At the r²SCAN+D3(BJ) level, a 2D sheet of ordered GaSe₀.₅S₀.₅ (space group P3m1) (4-layer) shows a cleavage energy of 0.3 J/m².
At the r2SCAN level, MgNi₆ (space group R3̄) shows a largest atomic moment of 0.67 μB, a magnetisation of 0.52 T, a size of the spin polarisation at Fermi level of 65 % and a lead of parallel spins over the best other order of 44 meV per magnetic atom.
Experimentally, Mn2O3 (Ia-3) has a band gap of 1.4 eV (film, optical absorptance). According to PBEsol+DMFT at 600 K with U = 8.7 eV, paramagnetic, Mn2O3 (space group Ia-3) (u: 8.7, double counting: following, kelvin: 600) has a paramagnet's gap by DMFT of 1.1 eV, a paramagnet's largest lasting local moment along one axis by DMFT of 3.9 μB and a largest instantaneous local moment along one axis by DMFT of 4.01 μB.
According to PBE, UPt₃B₂ (space group P6/mmm) has a formation energy of -0.3 eV per atom.
At the r2SCAN level, Lu₂AsH₃ (space group P3̄m1) shows a density of 9.36 g/cm³ and a cohesive energy of 4.06 eV/atom.
In experiments on TlInSe2 (I4/mcm), the volume is 27.90 Å³/atom (diffraction). According to LDA, tetragonal thallium indium diselenide (space group I4/mcm) has a volume of 26 Å³ per atom.
At the r2SCAN level, LaRuSi (space group P4/nmm) shows a density of 6.87 g/cm³, an energy above competing phases of -39 meV/atom and a states at Fermi level of 0.72 per eV per atom.
At the r2SCAN level, TiCuAl (space group F4̄3m) shows a lowest optical phonon at the zone centre (negative if imaginary) of 264.5 cm⁻¹.
At the r2SCAN level, K₂Li₃AsTe (space group R3̄m) shows a density of 2.17 g/cm³, an energy above competing phases of 410 meV/atom and a cohesive energy of 2.24 eV/atom.
According to PBEsol, BaCu (space group P6₃/mmc) has a logarithmic mean energy of the phonons that couple of 8.3 meV and a product of λ and the phonons' mean square energy of 20 meV².
According to RPBE against the same mixture, Li₂AgF₆ (space group P4₂/mnm) (compare: mixture) has an energy in RPBE above the mixture of its competing phases of 1 meV per atom.
According to PBEsol, ordered GaAs₀.₂₅Sb₀.₇₅ (space group P4̄3m) has a shear modulus (Hill average) of 32.71 GPa, a Young's modulus (Hill average) of 81.86 GPa, an elastic constant C11 of 85.83 GPa, an elastic constant C12 of 39.40 GPa and an elastic constant C44 of 41.16 GPa.
According to PBEsol, the (112̄0) surface plane of MgZnSSe (space group P3m1) (6.0 Å thin film) has a calculated smallest direct gap of 2.708 eV.
According to r2SCAN, Hf₂TiC₃ (space group Immm) has a density of states within about 0.2 eV of the Fermi level of 0.124 states/eV per atom.
According to r2SCAN, TlY2CuO4 (space group R-3m) has a density of 6.53 g/cm³, an energy above competing phases of 99 meV/atom and a cohesive energy of 5.74 eV/atom.
According to r²SCAN with the coupling to phonons, Li₂Ca₃C₄ (space group I4/mmm) has a Sommerfeld coefficient γ in r2SCAN of 11.05 mJ/(mol K²).